Crystal & Space group & System & Functional & Remark & Result & expt. \\
\hline
BaZnOTe & No. 186 & conduction electrons & r²SCAN + spin-orbit coupling & - & Seebeck coefficient α for a doping density of 1e+18/cm³ at room temperature -342 uV/K; Seebeck coefficient α for a doping density of 1e+19/cm³ at room temperature -176 uV/K; Seebeck coefficient α for a doping density of 1e+20/cm³ at room temperature -71 uV/K; Seebeck coefficient α for a doping density of 1e+21/cm³ at room temperature -40 uV/K & - \\
La3Cu4Zn4 & No. 71 & - & r²SCAN & - & bulk modulus B_0 72 GPa & - \\
AgBi8Cu7O8Se2S6 & No. 6 & - & r²SCAN+rVV10 & - & bulk modulus B_0 85 GPa & - \\
Li2O2 & No. 12 & - & GW (G0W0 from r²SCAN) & - & calculated band gap 6.70 eV & Li2O2 (P63/mmc): optical gap 3.0 eV (powder, 295 K, UV/Vis diffuse reflectance) \\
Ca2RuO4 & No. 64 & - & r²SCAN & - & mean Bader charge on calcium atoms 1.59 e; mean Bader charge on ruthenium atoms 1.83 e; mean Bader charge on oxygen atoms -1.25 e & - \\
RbCaSb & P4/nmm & - & r²SCAN+rVV10 & - & highest lattice vibrational frequency 234 cm⁻¹; DOS-weighted average phonon frequency ω_av 105 cm⁻¹; θ_D (from mean phonon frequency) 201 K; largest phonon DOS gap 21 cm⁻¹; ZPE 19.5 meV atom⁻¹; mass-specific isochoric heat capacity at 298 K 0.294 J g⁻¹ K⁻¹ & - \\
amorphous Al70P30 oxide & - & - & r²SCAN+rVV10 & a learned potential made the glass; this method failed its lab check; its conductivities tend to be low & 600 K thermal conductivity by the Allen-Feldman (AF) method 1.28 W m⁻¹ K⁻¹ & - \\
PrPt4B & P6/mmm & - & r²SCAN & - & Bader volume averaged over Pr sites 18.7 Å³; Bader volume averaged over Pt sites 18.6 Å³; Bader volume averaged over B sites 6.3 Å³ & - \\
zincblende FeN & No. 216 & - & GGA-PBEsol & - & density of states within about 0.4 eV of the Fermi energy 0.697 states/eV per atom & - \\
Pt5Be4Zn & No. 123 & - & r²SCAN & - & CIELAB lightness L* 81; CIELAB red-green coordinate a* 0.00; b* 7; chroma in the CIE L*a*b* colour space 7 & - \\
KRhSSe & No. 160 & - & GGA-PBEsol & - & atomic volume 21.0 A^3/atom & - \\
Zr4CoSn & No. 124 & - & r²SCAN & - & Zr 4d partial density of states at the Fermi level per eV per Zr atom 0.94; Co 3d partial density of states at the Fermi level per eV per Co atom 0.66; Sn 5s partial density of states at the Fermi level per eV per Sn atom 0.025; Sn 5p partial density of states at the Fermi level per eV per Sn atom 0.18 & - \\